Computed values

Task: estimate the DFT (LDA) result for GaPt2Zr (No. 194).
Answer: formation energy -1.0 eV/atom

Q: What does r2SCAN shifted to the HSE06 gap give for Sc3LaS6 (No. 11)?
A: The refractive index at 589 nm (at 15° from a) is 2.95, the refractive index at 589 nm (along b) is 3.01 and the refractive index at 589 nm (at 34° from c) is 3.01.

As measured, Li2CdSnS4 (Pmn21) has a band gap of 3.26 eV (powder, diffuse reflectance) and a band gap of 3.26 eV (orthorhombic).
Q: What does HSE06+D3 give for Li2CdSnS4 (Pmn21)?
A: The calculated least direct gap is 3.20 eV, the calculated band gap with spin-orbit coupling is 3.18 eV, the density is 3.59 g/cm³ and the energy above competing phases is 1 meV/atom.

Task: estimate the DFT-r2SCAN result for Sn5La8Sb (No. 82).
Answer: shear modulus 27.0 GPa, Young's modulus 68.7 GPa, Poisson ratio 0.27, density 6.40 g/cm³, hydrostatic bulk modulus 50.0 GPa and universal anisotropy index 0.18

Q: What does DFT-r2SCAN give for TaNaS2 (No. 194)?
A: The formation energy is -1.4 eV/atom.

Task: estimate the r2SCAN+rVV10 result for LaSbS (P4/nmm).
Answer: states at Fermi level with spin-orbit coupling 0.09 per eV per atom

Task: estimate the r2SCAN+rVV10 result for Ba4SbP2 (I-42d).
Answer: electrons per atom (filled shells, Ba 5p) 6.0, band centre from the Fermi level (filled shells, Ba 5p) -12.91 eV, electrons per atom (filled shells, Sb 5s) 1.8, band centre from the Fermi level (filled shells, Sb 5s) -7.67 eV, electrons per atom (filled shells, Sb 5p) 4.8 and band centre from the Fermi level (filled shells, Sb 5p) -0.82 eV

Task: estimate the DFT-r2SCAN result for BiInO3 (Pna21).
Answer: lowest optical phonon at the zone centre (negative if imaginary) 62.68 cm⁻¹

Q: What does PBEsol+DMFT give for MoHfWO6 (No. 1) (remark: not the ground state)?
A: The largest lasting moment of a d shell in the paramagnet is 1.349 μB and the largest instantaneous moment of a d shell is 1.919 μB.

Q: What does DFT-HSE06 give for carbon incorporated on the nitrogen sublattice (CN) (next to 4 Hf, 1 Mo and 1 Ti) in MoTiHf2N2 (No. 38) (site fraction 1/8)?
A: The substitution energy is 1.5 eV.

Task: estimate the r2SCAN+rVV10 result for AlMnLa3Se7 (No. 173) (at T = 300 K).
Answer: median free path (heat carriers) 35 nm, median speed (heat carriers) 2.1 km/s and median lifetime (heat carriers) 13 ps

Task: estimate the DFT-r2SCAN result for GaPt3Ni8 (No. 8).
Answer: mean Bader charge (Ni) 0.14 e, mean Bader charge (Pt) -0.58 e and mean Bader charge (Ga) 0.58 e